Calculated properties

compound, symmetry, case, method, result, expt.
Br5ClRb2Zr, "I4mm, #107", -, DFT-HSE06, a 7.692 Å; c-axis lattice parameter 10.72 Å; mass density 3.649 g/cm3; avg. NN distance rNN 2.852 Å, -
half-Heusler BiLuPt, "F-43m, #216", -, DFT-PBE, a 6.680 Å, "a = 6.58 Å (half-Heusler (MgAgAs type), single crystal, X-ray diffraction)"
ordered Hf0.5Zr0.5Pd2In, "P-6m2, #187", -, DFT-r2SCAN, a 4.485 Å; c-axis lattice parameter 8.475 Å; mass density 10.41 g/cm3; avg. NN distance rNN 2.740 Å; minimum nearest-neighbour distance 2.694 Å, -
BiCl6Cu2K, "P-1, #2", -, DFT-r2SCAN, a 6.907 Å; unit-cell parameter b 6.907 Å; c-axis lattice parameter 8.034 Å, -
CNb3Sn, "Cmcm, #63", -, DFT-r2SCAN, a 3.307 Å; unit-cell parameter b 11.44 Å; c-axis lattice parameter 8.622 Å; mass density 8.337 g/cm3; avg. NN distance rNN 2.330 Å; Sn–neighbour distance averaged over the 8 closest atoms 2.888 Å, -
AuY4Zn, "P4/mmm, #123", -, DFT-r2SCAN, a 3.570 Å; c-axis lattice parameter 12.65 Å; mass density 6.364 g/cm3; avg. NN distance rNN 3.071 Å; minimum distance from Zn to its nearest neighbors 3.058 Å; largest Zn–ligand distance in the first coordination shell 3.058 Å, -
HfSeTe, "Pm, #6", "Sb_Se defect (site 2 of 4), substituted fraction x = 1/8", r²SCAN+D3(BJ), a 6.666 Å; unit-cell parameter b 3.854 Å; c-axis lattice parameter 13.21 Å; mean dopant-site bond length (CN = 3) 2.879 Å; volume change per atom -0.438 %, -
CaF6Rb2Zn, "Fm-3m, #225", -, DFT-r2SCAN, a 8.539 Å; mass density 4.164 g/cm3; avg. NN distance rNN 2.255 Å, -